First-principles data

## BaNi<sub>2</sub>P<sub>2</sub>O<sub>8</sub> (R-3)
r2SCAN+U results
cell volume per atom: 12.0 Å^3/atom
observed: volume 11.91 Å³/atom (diffraction)

## ZrGaBiO<sub>5</sub> (C2)
r2SCAN+rVV10 results
cell volume per atom: 12.8 Å^3/atom